DFT results

HfGe2(021) grown on Th3Sb4(110) was studied in r2SCAN+rVV10, where its shortest distance across equals 2.67 Å and its interface dipole equals 0.36 eV.

As1 Fe1 K1 (space group P4/nmm) was studied in HSE06, where its calculated least direct gap equals 1.41 eV.

Ag1 Ba1 Te3 Y1 (space group Cmcm) was studied in PBEsol (remark: doubtful), where its static dielectric constant equals 17.9.

Within r2SCAN, Rh3 Ti1 (space group Pm-3m) (-1.5% uniaxial deformation along [001]) is found to have a lowest optical phonon at the zone centre (negative if imaginary) of 167.4 cm⁻¹.

Al1 La2 Sb4 (space group P-4m2) was studied in r2SCAN+rVV10, where its resistivity times mean free path along worst axis equals 171 ×10⁻¹⁶ Ω m².

Within r2SCAN, La4RhIr2 (space group C2/m) is found to have a field gradient Vzz (Rh) of -11.7 ×10²¹ V/m² and a field gradient's asymmetry (Rh) of 0.35.

Cs5PbS4 (space group Pmmn) was studied in r2SCAN+rVV10, where its volume equals 44.1 Å³/atom.

In experiments on AlN (P63mc), the surface ionisation energy is 9.5 eV (air-exposed epitaxial film, unchanged after sputter and anneal, synchrotron ARUPS). Within r2SCAN+rVV10, the (10-10) surface of wurtzite AlN (space group P63mc) is found to have a surface ionization energy of 5.83 eV.

Within r2SCAN, C2 La1 Tc2 (space group Fddd) is found to have a calculated band gap of 0.00 eV.

Ta2MoPd (space group P4/mmm) was studied in r2SCAN, where its mean Bader charge (Ta) equals 0.87 e, its mean Bader charge (Mo) equals -0.54 e and its mean Bader charge (Pd) equals -1.20 e.

O7 Si2 Tc1 Yb1 (space group C2) was studied in r2SCAN, where its electrons per atom (filled shells, Yb 5d) equals 0.9, its band centre from the valence band top (filled shells, Yb 5d) equals -6.10 eV, its electrons per atom (filled shells, Yb 4f) equals 13.5, its band centre from the valence band top (filled shells, Yb 4f) equals -0.93 eV, its electrons per atom (filled shells, Tc 4d) equals 5.0 and its band centre from the valence band top (filled shells, Tc 4d) equals -3.89 eV.

B2 Co5 Hf2 Mn1 (space group P4/mbm) was studied in r2SCAN, where its elastic constant (C11) equals 376 GPa, its elastic constant (C12) equals 113 GPa, its elastic constant (C13) equals 147 GPa, its elastic constant (C33) equals 370 GPa, its elastic constant (C44) equals 157 GPa and its elastic constant (C66) equals 125 GPa.

C15H11N3O6 (space group P-1) was studied in r2SCAN+rVV10, where its electron effective mass equals 46.00 m_e.

La4 O9 Sr3 (space group Cc) was studied in r2SCAN (remark: signs depend on the cell's orientation), where its second-harmonic coefficient (d11) equals -1.96 pm/V, its second-harmonic coefficient (d33) equals -0.73 pm/V, its second-harmonic coefficient (d12) equals 0.31 pm/V, its second-harmonic coefficient (d13) equals 0.20 pm/V, its second-harmonic coefficient (d32) equals -0.18 pm/V and its second-harmonic coefficient (d31) equals -0.11 pm/V.

Within r2SCAN, Ir1 Rh1 Ta6 (space group Pm-3) is found to have a bulk modulus of 249 GPa.

Within HSE06, TiN(001)/Si(001) interface with In substituted for Si (at a coverage of 1.35 × 10¹⁴ atoms cm⁻²) (remark: an idealized interface; the same calculation in r2SCAN failed its lab check) is found to have a segregation energy (from the interior of Si) of -1.87 eV.

Experiment gives CdS (P63mc) a bulk modulus of 62 GPa. rock-salt cadmium sulfide (space group Fm-3m) was studied in r2SCAN, where its bulk modulus equals 82 GPa.

Within r2SCAN, Ca2 O6 Sr1 W1 (space group R3) is found to have a strongest Raman line of 783 cm-1, a strongest Raman line percent of area of 30, a strongest Raman line efficiency of 160 ×10⁻⁹ per cm per sr, a total Raman efficiency of 510 ×10⁻⁹ per cm per sr and a mean electronic permittivity of 3.78.

Within r2SCAN, In8 Mg4 Ni3 (space group P-4m2) is found to have an absorption of a small sphere in water (400 to 700 nm) of 12 μm²/μm³ and an absorption of a small sphere in water (700 to 1350 nm) of 2.2 μm²/μm³.

Within r2SCAN, CaCo2SbN (space group Cmcm) is found to have an elastic constant (C11) of 140 GPa, an elastic constant (C12) of 54.1 GPa, an elastic constant (C13) of 57.9 GPa, an elastic constant (C22) of 155 GPa, an elastic constant (C23) of 62.0 GPa and an elastic constant (C33) of 175 GPa.

La1 Mn1 Ni2 (space group R-3m) was studied in r2SCAN + spin-orbit coupling, where its orbital moments (spins along a, Ni) equals 0.008 μB.

Fe2 Pd2 Pt1 (space group Immm) was studied in r2SCAN, where its electrons per atom (filled shells, Fe 3d) equals 6.5, its band centre from the Fermi level (filled shells, Fe 3d) equals -3.59 eV, its electrons per atom (filled shells, Pd 4d) equals 9.3, its band centre from the Fermi level (filled shells, Pd 4d) equals -3.19 eV, its electrons per atom (filled shells, Pt 5d) equals 9.1 and its band centre from the Fermi level (filled shells, Pt 5d) equals -3.73 eV.

In1 N6 W2 Y1 (space group R3) was studied in r2SCAN, where its magnetic moment equals 0.00 μB/atom.

The (110) surface of Cu1 In2 Na1 Te4 (space group I-4) was studied in r2SCAN+rVV10, where its surface energy equals 0.38 J/m2.

Within r2SCAN, Co1 Fe3 (space group Cmmm) is found to have a bulk over shear modulus of 1.97, a transverse sound speed of 3.48 km/s, a mean sound speed of 3.87 km/s, a Debye temperature of 512 K and a minimum lattice thermal conductivity of 1.5 W/(m K).

Ru1 Ti2 (space group Cmcm) was studied in r2SCAN, where its plasma frequency equals 4.01 eV, its rms Fermi velocity equals 3.60 ×10⁵ m/s, its resistivity times mean free path equals 11.9 ×10⁻¹⁶ Ω m², its lowest plasma frequency equals 3.61 eV, its highest plasma frequency equals 4.43 eV and its resistivity times mean free path along best axis equals 9.19 ×10⁻¹⁶ Ω m².

B2 S4 Sr1 (space group P21/c) was studied in GW (G₀W₀@r2SCAN), where its calculated least direct gap equals 4.50 eV, its quasiparticle weight at valence top equals 0.79, its quasiparticle weight at conduction bottom equals 0.81, its calculated band gap with spin-orbit coupling equals 4.50 eV and its calculated least direct gap with spin-orbit coupling equals 4.50 eV.

Within r2SCAN, K3AuSn4 (space group Pmmn) is found to have an energy above hull of 0.0 meV/atom, a cohesive energy of 2.76 eV/atom, a density of 4.51 g/cm³ and a formation energy with spin-orbit coupling of -0.387 eV/atom.

Mo1 Ni1 (space group Pmma) (shear strain of +4.5% between the [001] and [100] directions) was studied in PET-MAD-S 1.6 (machine-learned potential), where its lowest optical phonon at the zone centre (negative if imaginary) equals 89.89 cm⁻¹.

Au1 Bi1 S1 Se1 (space group R3m) was studied in HSE06 + spin-orbit coupling, where its undoped conductivity over relaxation time (600 K) equals 0.011 ×10¹⁸ per Ω m s and its undoped conductivity over relaxation time (900 K) equals 0.18 ×10¹⁸ per Ω m s.

Within r2SCAN+rVV10, tristrontium aluminate (space group I4/mmm) is found to have a volume of 12.8 Å³/atom.

Within r2SCAN, As2 P3 Sc6 Te1 (space group C2/m) is found to have a permittivity at 633 nm (ε1) of 9.9 and a permittivity at 633 nm (ε2) of 12.